Task: estimate the r2SCAN result for tetragonal Sr$_{2}$Cu$_{4}$Ga$_{3}$Ge (strontium copper gallium germanide) [No. 115].
Answer: atomic volume 18.7 A^3/atom

Q: What does rVV10 give for trigonal ordered Ti$_{0.5}$Zr$_{0.5}$Se$_{2}$ [No. 164]?
A: The atomic volume is 24.2 A^3/atom.
As measured, Ti0.5Zr0.5Se2 (P2/m) has a volume of 23.13 Å³/atom (diffraction).

Task: estimate the r2SCAN result for orthorhombic Cu$_{2}$PtSi (copper platinum silicide) [No. 44].
Answer: atomic volume 12.6 A^3/atom

Q: What does MACE-MPA-0 (machine-learned potential) give for orthorhombic intermetallic Au$_{6}$Ag$_{5}$ [No. 71]?
A: The atomic volume is 19.0 A^3/atom.